Calculated properties

CoLaGe3 [No. 107] was studied in rSCAN, where its density of states N(E) averaged over approximately E_F ± 0.2 eV equals 0.356 states/eV per atom. CuRaO2 [No. 131] was studied in r2SCAN+U, where its cell volume per atom equals 16.0 Å^3/atom. ordered Ca3As1.5P0.5 [No. 14] was studied in r2SCAN+rVV10 shifted to the HSE06 gap, where its calculated onset–gap separation (E_onset − E_gap) equals 0.20 eV, its absorption threshold for vertical transitions at α = 10 μm⁻¹ equals 2.33 eV, its absorption coefficient at 589 nm from direct transitions equals 2.5 per μm and its ideal solar cell efficiency for a 0.5 μm thick absorber with direct absorption only equals 22.7 %. Within GFN1-xTB (tight binding), In2Ga4PAs5 [Pmm2] is found to have a cell volume per atom of 24.2 Å^3/atom. PdZn2F6 [P-31m] was studied in DFT (PBEsol) (remark: doubtful: a missing or small moment may come from starting with too little spin, or none), where its density of states N(E) averaged over approximately E_F ± 0.4 eV equals 0.560 states/eV per atom. Within DFT (r2SCAN), GaCuPtPd [No. 47] is found to have a V_zz(Pd) of -8.43 ×10²¹ V/m², a η of the EFG at Pd of 0.56, a size of the Pd NMR quadrupolar coupling C_Q of 134 MHz, a maximum palladium nuclear quadrupole resonance (NQR) frequency of 38.2 MHz, a V_zz(Cu) of -3.41 ×10²¹ V/m² and a η of the EFG at Cu of 0.22. Pt3Sc4Sb4 [No. 115] was studied in DFT (r2SCAN), where its mass per unit volume equals 8.40 g/cm3, its cohesive energy (E_coh) equals 5.16 eV atom⁻¹ and its DOS at the Fermi level equals 0.136 per eV per atom. Pd5Ta [No. 65] was studied in DFT (r2SCAN), where its V_zz(Ta) equals -3.92 ×10²¹ V/m², its η of the EFG at Ta equals 0.05, its size of the Ta NMR quadrupolar coupling C_Q equals 301 MHz and its maximum tantalum nuclear quadrupole resonance (NQR) frequency equals 64.5 MHz. Within DFT (r2SCAN), CoLaSr [No. 63] is found to have a cell volume per atom of 33.7 Å^3/atom. Within r2SCAN+rVV10, Sc2O [Pn-3m] is found to have a shear modulus of elasticity of 33 GPa and a Young's modulus of elasticity of 90 GPa. Within r2SCAN+U+rVV10, WV2Br12 [No. 12] is found to have an effective hole mass 30° away from the [10−1] direction of 1.2 m₀, a hole effective mass along [010] of 2.9 m₀ and an effective hole mass 4° away from the [101] direction of 3.0 m₀. Within r2SCAN+D4, CsRb5Au2Br4 [C2/m] is found to have a minimum optical phonon frequency ω_min at the Γ point (imaginary modes negative) of 32.64 1/cm, a mean electronic dielectric constant ε_∞ of 2.808 and an isotropically averaged refractive index n(λ → ∞) of 1.676. GaNaGeO4 [No. 82] was studied in DFT (r2SCAN), where its bulk modulus B equals 56 GPa. Within PET-MAD-S 1.6+D3(BJ) (machine-learned potential), beta-lead dioxide [No. 136] (under biaxial strain of +0.5% in the (110) plane) is found to have a cell volume per atom of 14.2 Å^3/atom. Experimentally, unstrained PbO2 (P42/mnm) has a volume of 13.87 Å³/atom (diffraction). Within DFT (r2SCAN), LaNi3GaB [P6/mmm] is found to have a V_zz(Ni) of -1.83 ×10²¹ V/m², a η of the EFG at Ni of 0.36, a size of the Ni NMR quadrupolar coupling C_Q of 7.17 MHz, a maximum nickel nuclear quadrupole resonance (NQR) frequency of 3.66 MHz, a V_zz(Ga) of -7.09 ×10²¹ V/m² and a η of the EFG at Ga of 0.00. Within DFT (r2SCAN), AgAsS2 [No. 9] is found to have a m*_DOS (electrons) of 1.0 m₀, an electron effective density of states (Nc) at 300 K of 2.5e+19 cm⁻³, a gap to the next-higher conduction band of 0.91 eV, a valence-band hole effective mass of 0.89 m₀, a DOS effective mass m*_DOS (holes) of 1.1 m₀ and an effective density of states in the valence band at 300 K of 2.8e+19 cm⁻³.